Simulation summary

compound & space group & case & functional & remark & result & experiment \\
\hline
CuMgP2O7 & P-1 & - & HSE06 & - & maximum absolute site-projected moment within Cu spheres 0.79 Bohr magnetons & - \\
CoSe2 & Pbcn & - & r2SCAN & - & magnetization M 0.33 μB per atom & - \\
ZrCoAl5 & P4/mmm & - & r2SCAN & - & elastic tensor component C11 255 GPa; elastic tensor component C12 45.1 GPa; elastic tensor component C13 56.9 GPa; elastic tensor component C33 265 GPa; elastic tensor component C44 77.8 GPa; elastic tensor component C66 81.0 GPa & - \\
Ca3Al2N4 & C2/c & neutral N vacancy, site 8f at 0.12 0.32 0.02, N-rich & r2SCAN & - & formation enthalpy 4.80 eV & - \\
amorphous SiO₂/predominantly crystalline HfO₂ with an oxide layer of 50% magnesium and 50% strontium & - & - & r2SCAN with HSE06's opening & a learned potential made the glass & calculated bandgap (slab calculation) 4.841 eV & - \\
CuInS₂ & #156 & - & WC & - & heat of formation -0.44 eV per atom & CuInS2 (I-42d): formation enthalpy -221.7 kJ/mol \\
C₁₁H₁₂O₅N₂ & #1 & - & r2SCAN+rVV10 & - & ⟨q_Bader⟩(C) 0.38 e; ⟨q_Bader⟩(H) 0.12 e; ⟨q_Bader⟩(O) -0.93 e; ⟨q_Bader⟩(N) -0.48 e & - \\
Ba₃Mg₇In₂ & #10 & - & r2SCAN & - & ε″ (interband, 0.5 eV) 54; ε″ (interband, 0.75 eV) 42; ε″ (interband, 1 eV) 31; ε″ (interband, 1.25 eV) 24; ε″ (interband, 1.5 eV) 19; ε″ (interband, 2 eV) 15 & - \\